Computed values

We ran r²SCAN+rVV10 on rhombohedral NaSnS2 (R-3m) and found that its calculated VBM–CBM gap is 0.00 eV. We ran SevenNet-0 (machine-learned potential) on orthorhombic Na2FeBr4 (Cmmm) and found that its V/N is 29.0 Å3/atom. We ran r²SCAN+rVV10 with HSE06 band edges on a H interstitial (H_{i}) in tetragonal CdSiSb2 (I-42d) and found that its (1−/1+) thermodynamic transition level above the valence band edge is 0.27 eV and its (1−/1+) thermodynamic transition level below the conduction band edge is 0.67 eV. When tetragonal C28H16N10NiS4 (I-4) is calculated with r²SCAN+rVV10, the formation energy per atom is 0.10 eV atom⁻¹. We ran r²SCANh on orthorhombic SrCu3InS4 (Ama2) and found that its threshold energy for strong absorption (10 per micrometer) is 2.823 eV, its reflectivity at 589 nm is 23.68 %, its index of refraction n for 589 nm light is 2.893, its extinction coefficient at 589 nm is 0.079, its index of refraction n for 193 nm light is 2.474 and its extinction coefficient at 193 nm is 1.607. When monoclinic Y2Si4CN6 (P2_1/c) is calculated with HSE06 hybrid DFT, the high-frequency dielectric constant is 5.00, the refractive index is 2.24, the linear birefringence is 0.036, the reflectance in the transparent region below the gap is 0.146 and the electronic polarisability is 20.7 Å³ per formula unit. We ran r2SCAN meta-GGA on tetragonal CaPdZnGa2 (I-4m2) and found that its ρλ along the worst axis is 11.4 ×10⁻¹⁶ Ω m². We ran r²SCAN with HSE06 band edges on a S vacancy (V_{S}) in chalcopyrite AgAlS2 (I-42d) and found that its unpaired electron count at charge +2 is 0.00, its unpaired electron count at charge 0 is 0.00 and its unpaired electron count at charge -1 is 1. We ran r²SCAN shifted to the HSE06 gap on rhombohedral NaBi2OsO6 (R3) and found that its calculated energy difference ΔE (absorption onset minus band gap) is 0.16 eV, its direct optical absorption onset E_onset at 10 μm⁻¹ is 2.34 eV, its direct absorption coefficient at 589 nm is 0.00 per μm and its ideal PCE at 0.5 μm absorber thickness (direct transitions only) is 16.0 %. We ran r²SCAN+rVV10 on monoclinic C8H16Au2N8Zn (C2/m) and found that its elastic constant C44 is 2.1 GPa, its elastic constant C55 is 7.5 GPa, its elastic constant C66 is 1.9 GPa, its elastic constant C15 is 6.8 GPa, its elastic constant C25 is -4.7 GPa and its elastic constant C35 is -3.9 GPa. We ran r2SCAN meta-GGA on cubic CdZn7Se8 (F-43m) and found that its V/N is 23.5 Å3/atom. We ran PBE0 on monoclinic BaSnS2 (P2_1/c) and found that its V/N is 29.6 Å3/atom. When it is measured, the volume is 28.57 Å³/atom (diffraction). When hexagonal Mg3TiN3 (P6_3/mmc) is calculated with r2SCAN meta-GGA, the B0 is 147 GPa. When cubic ZrO2 (111)/La2O2S (0001) is calculated with r²SCAN+rVV10 with HSE06 band edges, the barrier height for holes going from ZrO2 to La2O2S is -1.33 eV and the barrier height for electrons going from La2O2S to ZrO2 is -0.42 eV. When BaGe2O4 (Pnma) is calculated with r2SCAN meta-GGA, the total magnetic moment per atom is 0.00 Bohr magnetons per atom. When a Mg atom occupying a Li lattice site (Mg_{Li}) in β-Li3TaO4 is calculated with the study of a defect in HSE06 (on r²SCAN's structures), the HSE06 acceptor ionisation energy of the defect, measured from the top of the valence band is 5.25 eV. When monoclinic NO2 (P2_1/m) is calculated with rev-vdW-DF2, the density is 2.04 g/cm^3 and the E_hull (compound itself excluded from the hull) is 88 meV per atom. When NO2 (solid, Im-3) is measured, the density is 1.979 g/cm³ (78 K). When monoclinic Ba4PaRu3O12 (Cm) is calculated with r2SCAN meta-GGA (remark: has imaginary modes; may be too low, without LO-TO splitting), the highest lattice vibrational frequency is 776 cm⁻¹. We ran r2SCAN meta-GGA on LaPtAsO (P4/nmm) and found that its calculated VBM–CBM gap is 0.00 eV. We ran r²SCAN+U+rVV10 on tetragonal AgMnI4 (I-4) and found that its ρλ along the worst axis is 45.7 ×10⁻¹⁶ Ω m² and its current spin polarisation P is 100 %. When orthorhombic TiNbNi (Ima2) is calculated with r2SCAN meta-GGA, the CIELAB lightness is 82, the CIE a* is 2, the color parameter b* is 5 and the CIELAB chroma C* is 5. When tetragonal HgSi2O5 (P4/ncc) is calculated with r2SCAN meta-GGA, the V/N is 17.3 Å3/atom. When monoclinic Sn2PbSi (C2) (at the lattice parameters of Sn2GeSi) is calculated with r2SCAN meta-GGA, the softest optical mode frequency at q = 0 (negative if unstable) is -33.64 cm⁻¹. When a Ru atom occupying a Ta lattice site (Ru_{Ta}) in anosovite-type Ta3N5 (Wyckoff site 8f, x = 0, y = 0.13, z = 0.56) is calculated with r²SCAN with HSE06 band edges, the (0/1+) thermodynamic transition level above the valence band edge is 0.80 eV, the (0/1+) thermodynamic transition level below the conduction band edge is 1.43 eV, the (1−/0) thermodynamic transition level above the valence band edge is 1.42 eV and the (1−/0) thermodynamic transition level below the conduction band edge is 0.82 eV. When hexagonal CdWN2 (P6_3mc) is calculated with r²SCANh, the V/N is 11.8 Å3/atom. We ran r²SCAN with spin–orbit coupling on rhombohedral CdIn4P4Se (R3m) (remark: The undoped crystal's own electrons and holes change the coefficient by 10 μV/K or more up to 10¹⁸ per cm³ at 900 K, and the second set's often at heavier doping and lower temperature too. Those values hang on the gap, and on giving electrons and holes the same relaxation time. r2SCAN usually makes a gap too narrow. HSE06 gives these bands a gap of 1.24 eV) and found that its undoped Seebeck coefficient α at 600 K (scattering rate ∝ DOS) is -730 μV/K and its undoped Seebeck coefficient α at 900 K (scattering rate ∝ DOS) is -478 μV/K. When holes in orthorhombic RbGeBr3 (Pna2_1) is calculated with r²SCAN with spin–orbit coupling, the thermoelectric power at 900 K and a carrier density of 1e+18 cm⁻³ is 507 μV/K, the thermoelectric power at 900 K and a carrier density of 1e+19 cm⁻³ is 312 μV/K and the thermoelectric power at 900 K and a carrier density of 1e+20 cm⁻³ is 142 μV/K. When TaNi3 (Pmmn) is calculated with r2SCAN meta-GGA, the interband ε2 at 3 eV is 24 and the interband ε2 at 5 eV is 11. We ran band alignment (HSE06, as a correction to r²SCAN+rVV10) on the (111) facet of cubic Cs2NaRhF6 (Fm-3m) (remark: about 1.7 eV less on a face of like energy) and found that its band-edge margin for hydrogen production at pH 7 with the HSE06 hybrid functional is 2.96 eV. When O on F's site in SrAlF5 (P21/c) (site 4e at 0.37 0.01 0.78, in the growth that favours it most) is calculated with r²SCAN with HSE06 band edges, the defect formation energy at the valence band maximum (q = 0) is 1.74 eV and the defect formation energy at the valence band maximum (q = -1) is 5.97 eV. We ran HSE06 hybrid DFT on triclinic Ag4Hg3Sn2Se9 (P1) and found that its calculated VBM–CBM gap is 1.00 eV. We ran G₀W₀@r²SCAN on HfNbO4 (I41md) (start: r²SCAN) and found that its spin splitting of the conduction band edge (r2SCAN+G0W0) is 0.00 eV and its spin splitting ΔE_VBM (G₀W₀/r²SCAN) is 0.00 eV.